Calculated properties

According to PBEsol+DMFT at 600 K with a fixed double counting, paramagnetic, cubic intermetallic Co₂ZrAl in No. 225 (double counting: fixed, kelvin: 600) has a paramagnet's gap by DMFT of 0.0 eV, a mass enhancement by DMFT of 1.8, an electronic heat capacity coefficient γ by DMFT, per formula unit of 24.8 mJ/(mol K²), a paramagnet's largest lasting local moment along one axis by DMFT of 0.4 μB and a largest instantaneous local moment along one axis by DMFT of 1.45 μB.
At the PBEsol+DMFT at 600 K with J = 0.44 eV and a fixed double counting, paramagnetic level, NiAs-type CoSe in No. 194 (j: 0.44, double counting: fixed, kelvin: 600) shows a paramagnet's gap by DMFT of 0.0 eV, a mass enhancement by DMFT of 1.8, an electronic heat capacity coefficient γ by DMFT, per formula unit of 9.8 mJ/(mol K²), a paramagnet's largest lasting local moment along one axis by DMFT of 0.5 μB and a largest instantaneous local moment along one axis by DMFT of 1.40 μB.
At the PBEsol+DMFT at 600 K with a fixed double counting, paramagnetic level, NaTiSb in P4/nmm (double counting: fixed, kelvin: 600) shows a paramagnet's gap by DMFT of 0.0 eV, a mass enhancement by DMFT of 1.8, an electronic heat capacity coefficient γ by DMFT, per formula unit of 18.6 mJ/(mol K²), a paramagnet's largest lasting local moment along one axis by DMFT of 0.8 μB and a largest instantaneous local moment along one axis by DMFT of 1.80 μB.
According to PBEsol+DMFT at 600 K with J = 0.38 eV, paramagnetic, tetragonal potassium zinc manganese oxide (K₂ZnMn₂O₇) in No. 113 (j: 0.38, double counting: following, kelvin: 600) has a paramagnet's gap by DMFT of 0.4 eV, a paramagnet's largest lasting local moment along one axis by DMFT of 1.5 μB and a largest instantaneous local moment along one axis by DMFT of 2.09 μB.
According to PBEsol+DMFT at 600 K with a fixed double counting, paramagnetic, cubic intermetallic ZrMnIr₂ in No. 225 (double counting: fixed, kelvin: 600) has a paramagnet's gap by DMFT of 0.0 eV, a paramagnet's largest lasting local moment along one axis by DMFT of 4.0 μB and a largest instantaneous local moment along one axis by DMFT of 4.13 μB.
At the PBEsol+DMFT at 600 K with a fixed double counting, paramagnetic level, tetragonal iron cobalt hydride (Fe₂Co₆H) in No. 139 (double counting: fixed, kelvin: 600) shows a paramagnet's gap by DMFT of 0.0 eV, a paramagnet's largest lasting local moment along one axis by DMFT of 2.5 μB and a largest instantaneous local moment along one axis by DMFT of 2.72 μB.
At the PBEsol+DMFT at 600 K with U = 5.6 eV and a fixed double counting, paramagnetic level, orthorhombic Ti₃O₂F₅ in No. 71 (u: 5.6, double counting: fixed, kelvin: 600) shows a paramagnet's gap by DMFT of 0.0 eV, a mass enhancement by DMFT of 2.2, an electronic heat capacity coefficient γ by DMFT, per formula unit of 38.6 mJ/(mol K²), a paramagnet's largest lasting local moment along one axis by DMFT of 0.5 μB and a largest instantaneous local moment along one axis by DMFT of 1.33 μB.
According to PBEsol+DMFT at 600 K, paramagnetic, monoclinic sodium iron molybdenum oxide (NaFeMoO₅) in No. 15 (double counting: following, kelvin: 600) has a paramagnet's gap by DMFT of 1.1 eV, a paramagnet's largest lasting local moment along one axis by DMFT of 4.6 μB and a largest instantaneous local moment along one axis by DMFT of 4.64 μB.
According to PBEsol+DMFT at 600 K, paramagnetic, tetragonal lanthanum manganese nitride (La₃MnN₅) in No. 140 (double counting: following, kelvin: 600) has a paramagnet's gap by DMFT of 0.0 eV, a mass enhancement by DMFT of 1.5, an electronic heat capacity coefficient γ by DMFT, per formula unit of 24.0 mJ/(mol K²), a paramagnet's largest lasting local moment along one axis by DMFT of 0.7 μB and a largest instantaneous local moment along one axis by DMFT of 1.89 μB.
At the PBEsol+DMFT at 600 K, paramagnetic level, tetragonal barium yttrium manganese oxide (BaYMn₂O₅) in No. 123 (double counting: following, kelvin: 600) shows a paramagnet's gap by DMFT of 0.0 eV, a paramagnet's largest lasting local moment along one axis by DMFT of 4.3 μB and a largest instantaneous local moment along one axis by DMFT of 4.36 μB.
At the PBEsol+DMFT at 600 K, paramagnetic level, FeMoF6 in R-3 (double counting: following, kelvin: 600) shows a paramagnet's gap by DMFT of 3.4 eV, a paramagnet's largest lasting local moment along one axis by DMFT of 4.9 μB and a largest instantaneous local moment along one axis by DMFT of 4.87 μB.
At the PBEsol+DMFT at 600 K with a fixed double counting, paramagnetic level, tetragonal Ti₂Na₂As₂O in No. 139 (double counting: fixed, kelvin: 600) shows a paramagnet's gap by DMFT of 0.0 eV, a mass enhancement by DMFT of 1.5, an electronic heat capacity coefficient γ by DMFT, per formula unit of 14.5 mJ/(mol K²), a paramagnet's largest lasting local moment along one axis by DMFT of 0.4 μB and a largest instantaneous local moment along one axis by DMFT of 1.52 μB.
According to PBEsol+DMFT at 600 K, paramagnetic, α-VSr₂O₄ (double counting: following, kelvin: 600) has a paramagnet's gap by DMFT of 0.0 eV, a mass enhancement by DMFT of 2.4, an electronic heat capacity coefficient γ by DMFT, per formula unit of 32.3 mJ/(mol K²), a paramagnet's largest lasting local moment along one axis by DMFT of 0.8 μB and a largest instantaneous local moment along one axis by DMFT of 1.56 μB. Experimentally, VSr2O4 (I4/mmm) has a band gap of 0.2 eV (film, optical conductivity).
According to PBEsol+DMFT at 600 K with a fixed double counting, paramagnetic, tetragonal manganese aluminum silicide (Mn₃Al₄Si₂) in No. 139 (double counting: fixed, kelvin: 600) has a paramagnet's gap by DMFT of 0.0 eV, a mass enhancement by DMFT of 2.7, an electronic heat capacity coefficient γ by DMFT, per formula unit of 34.7 mJ/(mol K²), a paramagnet's largest lasting local moment along one axis by DMFT of 1.4 μB and a largest instantaneous local moment along one axis by DMFT of 2.29 μB.
According to PBEsol+DMFT at 600 K with a fixed double counting, paramagnetic, 1T-VS₂ (double counting: fixed, kelvin: 600) has a paramagnet's gap by DMFT of 0.0 eV, a mass enhancement by DMFT of 1.5, an electronic heat capacity coefficient γ by DMFT, per formula unit of 11.3 mJ/(mol K²), a paramagnet's largest lasting local moment along one axis by DMFT of 0.5 μB and a largest instantaneous local moment along one axis by DMFT of 1.85 μB.
According to PBEsol+DMFT at 600 K, paramagnetic, alpha-NaMnO2 in C2/m (double counting: following, kelvin: 600) has a paramagnet's gap by DMFT of 2.5 eV, a paramagnet's largest lasting local moment along one axis by DMFT of 3.9 μB and a largest instantaneous local moment along one axis by DMFT of 3.98 μB.